Task: estimate the r²SCAN+rVV10 shifted to the HSE06 gap result for tetragonal BaAc$_2$MnS$_5$ [I4/mcm, #140].
Answer: ordinary refractive index at 589 nm 2.55 and c-axis refractive index at 589 nm 2.58

Q: What does r²SCAN give for monoclinic Bi$_2$RuO$_5$ [P2$_1$/c, #14] (remark: One compound that might be among its lowest competing phases, Bi15Ru16O55 (from the Materials Project, space group Cm, with 172 atoms in its primitive cell), went uncalculated, so the energy above the hull may be too low)?
A: The E_above_hull is 97 meV/atom.